TcW<sub>23</sub>N<sub>48</sub> in C222, no. 21 | r²SCANh | computed band gap: 0.00 eV
CrFe<sub>2</sub>Se<sub>4</sub> in Cm, no. 8 | DFT (r2SCAN) | computed band gap: 0.29 eV
MgTeO<sub>3</sub> in Pnma, no. 62 | DFT (r2SCAN) | computed band gap: 3.84 eV
Al<sub>3</sub>PtWTi in Amm2, no. 38, -1% uniaxial strain along [010] | HLE17 | computed band gap: 0.00 eV
MnAu4 in Immm | DFT (r2SCAN) | computed band gap: 0.00 eV
RuOF2 in Cmmm | DFT (r2SCAN) | computed band gap: 0.87 eV
CdTmCsTe<sub>3</sub> in Cmcm, no. 63 | LAK (remark: 4f levels left out) | computed band gap: 2.05 eV; vs experiment: band gap 2.01 eV (orthorhombic)
CuBiOTe in P4/nmm, +0.75% uniaxial strain along [100] | HSEsol+SOC | computed band gap: 0.20 eV; vs experiment: unstrained CuBiOTe (P4/nmm): band gap 0.4 eV (optical measurement)
Mo<sub>10</sub>Na<sub>6</sub>O<sub>33</sub> in P-1, no. 2 | r²SCAN0 | computed band gap: 5.59 eV
HgBaS<sub>2</sub> in Pmc2<sub>1</sub>, no. 26 | hybrid DFT (HSE06) | computed band gap: 1.97 eV
GaZnCuO<sub>3</sub> in P3m1, no. 156 | v2-sregTM | computed band gap: 0.00 eV
Cu<sub>3</sub>AsSeS<sub>3</sub> in R3m, no. 160 | hybrid DFT (HSE06) | computed band gap: 0.00 eV